Formula & Space group & experiment & Method & Remark & Result \\
\hline
Cs4 F12 Hg3 Na1 & Im-3m & - & DFT-HSE06 & - & calculated energy gap for one spin direction 4.00 eV \\
Au1 Mg1 Sb1 & F-43m & - & DFT-HSE06 & - & calculated band gap with SOC 0.00 eV \\
β-Al0.25In0.5Ga1.25O3/β-Al0.25In0.25Ga1.5O3 heterojunction, (010) orientation, at the in-plane lattice constant of β-Ga2O3 & - & - & a dielectric-dependent hybrid + spin-orbit coupling & - & CBO (β-Al0.25In0.25Ga1.5O3 relative to β-Al0.25In0.5Ga1.25O3) 0.315 eV; calculated Eg(β-Al0.25In0.5Ga1.25O3) 4.58 eV; calculated Eg(β-Al0.25In0.25Ga1.5O3) 5.02 eV \\
C15 LaRh2 & Fd-3m & a = 7.64 Å (experimental value quoted from earlier work) & DFT-r2SCAN & - & a 7.651 Å; ρ_calc 10.22 g/cm^3; ⟨dNN⟩ 2.861 Å \\
BaPtSnSi2 & I4mm & - & DFT-r2SCAN & metallic, and in good metals electrons carry most of the heat & Pugh's ratio B/G 1.86; P-wave velocity VP 4.39 km s⁻¹; shear-wave speed cs 2.45 km s⁻¹; Debye velocity 2.73 km s⁻¹; ΘD 289 K; κph,min 0.65 W/(m K) \\
BN & F-43m & highest zone-centre phonon = 1056 cm⁻¹ (zinc blende (cubic), Raman scattering) & DFT-PBEsol & without LO-TO splitting & highest phonon wavenumber at q = 0 (without LO–TO splitting) 1047 cm⁻¹ \\
B1 Cs1 S4 Zr1 & P2_1/m & - & DFT-r2SCAN & - & conduction-band effective mass 1.50 m0 \\
Ag3 Ba2 Cu1 Sb4 & P-4m2 & - & r²SCAN+rVV10 & - & unscreened intraband plasma energy 4.37 eV; minimum unscreened plasma energy over polarizations 2.05 eV; ħω of the lowest plasmon 1.67 eV; transparency window width above the plasmon energy 0.00 eV; solar absorptance at zero transmittance 50 %; T_lum (film thickness 10 nm) 31 % \\